First-principles data

Compound; Symmetry; System; Method; Remark; Result; measured
AuSn2; R-3m; -; r2SCAN-L; -; calculated energy band gap 0.00 eV; AuSn2 (Pbca): band gap = 0 eV (a metal, no gap)
Li3PSSe3; Cm; -; DFT (PBEsol); -; mean atomic volume 21.5 A^3/atom; -
ordered Cd0.75Zn0.25Te; I-42m; -; r2SCAN+rVV10; -; "phonon free energy at 50 K 18 meV per atom; phonon free energy at 100 K 10 meV per atom; phonon free energy at 200 K -20 meV per atom; phonon free energy at 298 K -62 meV per atom; phonon free energy at 600 K -236 meV per atom; phonon free energy at 1000 K -525 meV per atom"; -
IrGe; Pnma; under 12 GPa; DFT (PBEsol); -; mean atomic volume 14.6 A^3/atom; IrGe (Pnma) at ambient pressure: volume = 15.37 Å³/atom (diffraction)
Fr2KAt3; P-3m1; -; HSE06 hybrid DFT; -; "calculated Eg (direct) 3.75 eV; calculated electronic band gap Eg with SOC included 2.84 eV; calculated minimum vertical band gap in the presence of SOC 2.84 eV"; -
KTl2Ni2F7; I4/mmm; -; r2SCAN+U; -; ⟨μ_spin(Ni)⟩ including induced moments 2 μ_B; -
cubic LaRu2(110)/monoclinic SrBi2O4(100) interface; -; -; r2SCAN+rVV10 with HSE06 band edges; this method failed a lab check: a barrier's change between two metals on one substrate; "n-type SBH 0.386 eV; p-type SBH 3.15 eV"; -
RbRhS2; P-3m1; -; PET-OMAD-S (machine-learned potential); -; bulk modulus B0 70 GPa; -
ordered Na0.5Li0.5InTe2; I-4; -; r2SCAN+rVV10; -; me* 0.27 mₑ; -
KLiSbBr6; P312; -; r2SCAN+rVV10; -; "E_above_hull 48 meV per atom; E_coh 2.68 eV per atom; density 3.66 g/cm3; DFT+SOC formation energy -1.099 eV per atom"; -
Y3ZnAl3Si2; P-62m; -; r2SCAN meta-GGA; -; mean imaginary part of the interband dielectric function from 800 to 2500 nm 26; -
Sr2SnI6; C2/m; -; rVV10; -; E_form -1.67 eV per atom; -
RbK2GdCr2O8; C2; -; r2SCAN+U; -; "occupation n_4f per Gd atom 7.1; centroid of the occupied Gd 4f PDOS (E_VBM = 0) -3.93 eV; occupation n_3d per Cr atom 3.9; centroid of the occupied Cr 3d PDOS (E_VBM = 0) -4.97 eV; occupation n_2p per O atom 4.9; centroid of the occupied O 2p PDOS (E_VBM = 0) -3.92 eV"; -
cubic V3Sb(110) on cubic V(110); -; -; r2SCAN+rVV10; -; "work of separation W_sep 5.23 J/m^2; shortest interatomic distance across the interface 2.13 Å; contact potential difference Φ(V3Sb) − Φ(V) -1.15 eV"; -
BaCaGa3; Cmcm; -; r2SCAN meta-GGA; -; "C11 67.7 GPa; C12 25.0 GPa; C13 18.7 GPa; C22 77.7 GPa; C23 26.0 GPa; C33 83.9 GPa"; -
CuTa2O6 (copper(II) tantalate); P-1; -; r2SCAN shifted to the HSE06 gap; -; "refractive index n at 19° from [100] (λ = 589 nm) 1.92; index of refraction at 589 nm along a principal axis tilted 52° from b 2.04; 589 nm refractive index for polarization 29° off the c-axis 2.19"; -
rhombohedral NaInS2(10-11) on cubic Si(111), coincidence cell 3; -; -; r2SCAN+rVV10; -; shortest interatomic distance across the interface 2.16 Å; -
TlHoSe2; R-3m; mobile holes (h⁺); r2SCAN + SOC; -; "Seebeck coefficient α for a doping density of 1e+18/cm³ at room temperature 336 μV/K; Seebeck coefficient α for a doping density of 1e+19/cm³ at room temperature 155 μV/K; Seebeck coefficient α for a doping density of 1e+20/cm³ at room temperature 46 μV/K"; -
Cs2MoOBr5; I4mm; -; CHGNet 0.3.0 (machine-learned potential); without LO-TO splitting; highest Γ-point phonon frequency 802 cm⁻¹; -
Sr2Cu6As3; P-62m; -; r2SCAN meta-GGA; -; "magnitude of the As quadrupole coupling constant 41.8 MHz; highest NQR transition frequency for As 21.0 MHz"; -
Fr2KCrCl6; Fm-3m; -; r2SCAN+U+rVV10; -; magnetization M 0.00 μB per atom; -
ordered In0.5Ga1.5O3; Cm; -; r2SCAN meta-GGA; -; "√⟨u²⟩ per Cartesian component for In at 298 K 0.068 Å; √⟨u²⟩ per Cartesian component for Ga at 298 K 0.078 Å; √⟨u²⟩ per Cartesian component for O at 298 K 0.085 Å"; -
ordered SrSe0.25S0.75; Pm-3m; -; r2SCAN+rVV10; -; "Pugh's ratio B/G 1.51; vl 5.03 km/s; transverse elastic wave velocity vt 2.98 km/s; mean acoustic wave velocity 3.31 km/s; Debye temperature 324 K; minimum lattice contribution to the thermal conductivity 0.66 W m-1 K-1"; -
Bi2MgS4; C2/m; at 300 K; r2SCAN meta-GGA; -; "median vg (heat carriers, lowest-κ direction) 0.83 km/s; median phonon lifetime (heat-carrying modes, minimum-κ direction) 15 ps"; -